{"compound": "MgSiO3", "space_group": "Pmma", "experimental value": "MgSiO3 (Pbca): volume = 10.43 Å³/atom (diffraction)", "method": "r²SCAN", "atomic volume [Å³/atom]": 11}
{"compound": "Li3PS4 (lithium thiophosphate)", "space_group": "#121", "method": "GGA-PBEsol", "atomic volume [Å³/atom]": 19}
{"compound": "LaNiAgGa2", "space_group": "#129", "method": "r²SCAN", "atomic volume [Å³/atom]": 19}
{"compound": "PtSSe", "space_group": "#12", "system": "+2.4% biaxial strain in the (100) plane", "method": "rev-vdW-DF2", "atomic volume [Å³/atom]": 22}
{"compound": "Co3Pt5", "space_group": "#65", "system": "spins alternating (100) planes", "method": "r²SCAN", "atomic volume [Å³/atom]": 14}
{"compound": "Sn4Ge3Si3", "space_group": "Imm2", "method": "DFT-LDA", "atomic volume [Å³/atom]": 25}
{"compound": "C24H28F10N2O6", "space_group": "P-1", "method": "r²SCAN+rVV10", "atomic volume [Å³/atom]": 9}
{"compound": "MgZrPt4Zn2", "space_group": "P4/mmm", "method": "r²SCAN", "atomic volume [Å³/atom]": 16}